Computed values

CsAsF6 (P3m1), temperature: 300; PET-MAD, anharmonic (SCPH), at 300 K, on a structure that the potential relaxed and DFT didn't; volume at 300 K by SCPH in a learned potential: 21.16 Å³ per atom; vibrational entropy at 300 K by SCPH in a learned potential: 228.8 J/(mol K)
ZnAu₂Zr (#225), temperature: 300; PET-OMAD, anharmonic (SCPH), at 300 K (on a structure that the potential relaxed and DFT didn't); volume at 300 K by SCPH in a learned potential: 17.55 Å³ per atom; vibrational entropy at 300 K by SCPH in a learned potential: 180.4 J/(mol K)
ZnGeN2 (Pna21), temperature: 300; PET-MAD, anharmonic (SCPH), at 300 K, on a structure that the potential relaxed and DFT didn't; volume at 300 K by SCPH in a learned potential: 11.45 Å³ per atom; vibrational entropy at 300 K by SCPH in a learned potential: 67.2 J/(mol K)
AgCsCl₂ (#119), temperature: 300; PET-OMAD, anharmonic (SCPH), at 300 K (on a structure that the potential relaxed and DFT didn't); volume at 300 K by SCPH in a learned potential: 30.03 Å³ per atom; vibrational entropy at 300 K by SCPH in a learned potential: 193.6 J/(mol K) [expt.: AgCsCl2 (Cmcm): volume 29.84 Å³/atom (diffraction)]
Al₃GaO₆ (#146), temperature: 300; PET-MAD, anharmonic (SCPH), at 300 K, on a structure that the potential relaxed and DFT didn't; volume at 300 K by SCPH in a learned potential: 8.90 Å³ per atom; vibrational entropy at 300 K by SCPH in a learned potential: 120 J/(mol K)
AuZr₂H₂ (#139), temperature: 300; PET-OMAD, anharmonic (SCPH), at 300 K (on a structure that the potential relaxed and DFT didn't); volume at 300 K by SCPH in a learned potential: 13.30 Å³ per atom; vibrational entropy at 300 K by SCPH in a learned potential: 126.5 J/(mol K)
KIF₆ (#148), temperature: 300; PET-OMAD, anharmonic (SCPH), at 300 K (on a structure that the potential relaxed and DFT didn't); volume at 300 K by SCPH in a learned potential: 18.12 Å³ per atom; vibrational entropy at 300 K by SCPH in a learned potential: 280.8 J/(mol K)
Ca₃GeO (#190), temperature: 300; PET-OMat, anharmonic (SCPH), at 300 K, on a structure that the potential relaxed and DFT didn't; volume at 300 K by SCPH in a learned potential: 21.91 Å³ per atom; vibrational entropy at 300 K by SCPH in a learned potential: 156.0 J/(mol K) [expt.: Ca3GeO (Pm-3m): volume 21.14 Å³/atom (diffraction)]
PdK₂Te₂ (#71), temperature: 300; PET-OMAD, anharmonic (SCPH), at 300 K, on a structure that the potential relaxed and DFT didn't; volume at 300 K by SCPH in a learned potential: 32.42 Å³ per atom; vibrational entropy at 300 K by SCPH in a learned potential: 229.5 J/(mol K)
BiSrO₂I (#63), temperature: 300; PET-MAD, anharmonic (SCPH), at 300 K, on a structure that the potential relaxed and DFT didn't; volume at 300 K by SCPH in a learned potential: 23.67 Å³ per atom; vibrational entropy at 300 K by SCPH in a learned potential: 167.5 J/(mol K) [expt.: volume 22.80 Å³/atom (diffraction)]
ZnNi₆MgN₂ (#225), temperature: 300; PET-OMAD, anharmonic (SCPH), at 300 K, on a structure that the potential relaxed and DFT didn't; volume at 300 K by SCPH in a learned potential: 10.60 Å³ per atom; vibrational entropy at 300 K by SCPH in a learned potential: 265 J/(mol K)
SnCa₃O (#194), temperature: 300; PET-OMat, anharmonic (SCPH), at 300 K, on a structure that the potential relaxed and DFT didn't; volume at 300 K by SCPH in a learned potential: 23.90 Å³ per atom; vibrational entropy at 300 K by SCPH in a learned potential: 161.0 J/(mol K) [expt.: SnCa3O (Pm-3m): volume 22.59 Å³/atom (diffraction)]